{"formula": "orthorhombic GdFe(CN)6·4H2O", "sg": "Cmcm, #63", "xc": "r²SCAN+rVV10", "electron DOS effective mass [m₀]": 2.1, "effective density of states at the conduction band edge at 300 K [cm⁻³]": 7.8e+19, "separation between the lowest conduction band and the next one of the same spin [eV]": 0.00, "ΔE from CBM to opposite-spin CBM [eV]": 3.36, "mh [m₀]": 5.9, "m*_DOS,h [m₀]": 3.4}
{"formula": "monoclinic SrNb3O7N", "sg": "Cm, #8", "xc": "r2SCAN", "effective electron mass in the b direction [m₀]": 0.66}
{"formula": "příbramite (CuSbSe2)", "case": "(102) surface plane, terminated by Se over 2 Cu, from the bulk band edges", "xc": "r²SCAN+rVV10", "surface ionization potential (IP) [eV]": 4.89, "measured": "CuSbSe2 (Pnma): surface ionisation energy = 4.88 eV (hydrazine solution-processed film)"}
{"formula": "Ni3Sn-type Mn3Sn", "case": "(0001) surface plane, terminated by Mn3Sn over Mn3Sn", "xc": "r2SCAN", "average surface energy [J m⁻²]": 1.03, "average isotropic surface stress (positive = tensile) [N/m]": 1.6}
{"formula": "orthorhombic TlAlCl4", "sg": "Pnma, #62", "case": "positive charge carriers (holes)", "xc": "HSE06 + SOC", "(S²σ/τ)_max at T = 300 K [×10¹⁰ W/(m K² s)]": 10, "(S²σ/τ)_max at T = 600 K [×10¹⁰ W/(m K² s)]": 18}
{"formula": "layered LiNbO2(0001)/antifluorite K2Te(111) junction", "xc": "r²SCAN+rVV10 with HSE06 band edges", "ΔEv (LiNbO2 relative to K2Te) [eV]": 2.21, "ΔEc (LiNbO2 relative to K2Te) [eV]": 1.79}
{"formula": "hexagonal Zr6GaTe2", "sg": "P-62m, #189", "xc": "r2SCAN", "remark": "metallic, and in good metals electrons carry most of the heat", "Pugh ratio (K/G)": 2.43, "longitudinal elastic wave velocity (vl) [km s⁻¹]": 4.97, "sound velocity vT (shear mode) [km s⁻¹]": 2.56, "Debye-averaged speed of sound [km s⁻¹]": 2.87, "Debye temperature [K]": 305, "κph,min [W m⁻¹ K⁻¹]": 0.72}
{"formula": "trigonal TiSn3S4Se4", "sg": "P3m1, #156", "xc": "LDA", "remark": "doubtful: the gap is so narrow that the bands may be inverted", "mh* (harmonic average over directions) [m₀]": 0.455}
{"formula": "Ti4AgIn", "sg": "Cmmm", "case": "(010) surface", "xc": "r2SCAN", "adsorption energy E_ads of F at the r2SCAN level [eV]": -2.674}
{"formula": "orthorhombic CrIr2", "sg": "Cmcm, #63", "xc": "HSE06", "remark": "doubtful: it includes the strain energy of another functional's geometry", "formation enthalpy [eV atom⁻¹]": 0.20}
{"formula": "ZrSi2 on top of GaP(110)", "xc": "r2SCAN", "energy per unit interface area [J m⁻²]": 0.56}
{"formula": "Hf2Au", "sg": "I4/mmm", "xc": "PBE0", "volume [A^3/atom]": 20.5, "measured": "volume = 20.19 Å³/atom (diffraction)"}
{"formula": "monoclinic Hf3TiCrN4", "sg": "Cm, #8", "xc": "r2SCAN", "magnetic moment [μB per atom]": 0.15}
{"formula": "rhombohedral Sb2Se3", "case": "positive charge carriers (holes)", "xc": "HSE06 + SOC", "S at carrier concentration 1e+18 cm⁻³ and T = 300 K [uV/K]": 266, "S at carrier concentration 1e+19 cm⁻³ and T = 300 K [uV/K]": 124, "S at carrier concentration 1e+20 cm⁻³ and T = 300 K [uV/K]": 103}
{"formula": "tetragonal BaSm2PdO5", "sg": "P4/mbm, #127", "xc": "r2SCAN", "Frohlich constant for electrons": 4.84, "e⁻ polaron binding energy [meV]": 254, "⟨ħω_LO⟩ [meV]": 49}
{"formula": "monoclinic La2Y3Ir2", "sg": "C2/m, #12", "xc": "r2SCAN", "distance between the nearest yttrium and iridium atoms [Å]": 2.82, "distance between the nearest lanthanum and iridium atoms [Å]": 2.85}
{"formula": "2H-MoS2", "sg": "P63/mmc, #194", "case": "Cl_S-Se_S complex", "xc": "HSE06", "remark": "Cl_S–Se_S(0) has its parts in two layers; shallow levels aren't counted", "lower limit of the stable charge-state range [e]": 0}
{"formula": "Ti2Fe3Sn2", "sg": "R3m", "case": "119Sn Mössbauer spectrum", "xc": "r2SCAN", "average isomer shift relative to CaSnO3 or SnO2 [mm/s]": 1.44}
{"formula": "orthorhombic Cu2SiTe2Se", "sg": "Cmc21, #36", "case": "positive charge carriers (holes)", "xc": "HSE06 + SOC", "S at carrier concentration 1e+18 cm⁻³ and T = 600 K [uV/K]": 647, "S at carrier concentration 1e+19 cm⁻³ and T = 600 K [uV/K]": 450, "S at carrier concentration 1e+20 cm⁻³ and T = 600 K [uV/K]": 258, "S at carrier concentration 1e+21 cm⁻³ and T = 600 K [uV/K]": 90}
{"formula": "In2Ga5P4As3", "sg": "Cm", "xc": "LDA", "theoretical lowest direct bandgap [eV]": 0.474}
{"formula": "monoclinic CsBePaS4", "sg": "P21/m, #11", "xc": "r²SCAN+rVV10", "formation enthalpy [eV atom⁻¹]": -1.63}
{"formula": "ZrS2", "sg": "P63/mmc", "xc": "HSE06", "theoretical VBM–CBM gap [eV]": 1.66, "measured": "ZrS2 (phase not stated): band gap = 1.7 eV (bulk)"}
{"formula": "tetragonal La2Ni4GaP3", "sg": "P-4m2, #115", "xc": "r2SCAN", "remark": "metallic, and in good metals electrons carry most of the heat", "Pugh ratio (K/G)": 1.90, "longitudinal elastic wave velocity (vl) [km s⁻¹]": 5.67, "sound velocity vT (shear mode) [km s⁻¹]": 3.16, "Debye-averaged speed of sound [km s⁻¹]": 3.52, "Debye temperature [K]": 418, "κph,min [W m⁻¹ K⁻¹]": 1.1}
{"formula": "wurtzite-derived Mg2SbN3", "case": "Sb_N center, 8b site (0.16, 0.17, 0.39), in equilibrium with the compound's decomposition products", "xc": "r²SCAN with HSE06 band edges", "remark": "further charges may be stable", "formation energy (EF = Eg/2) [eV]": 4.24}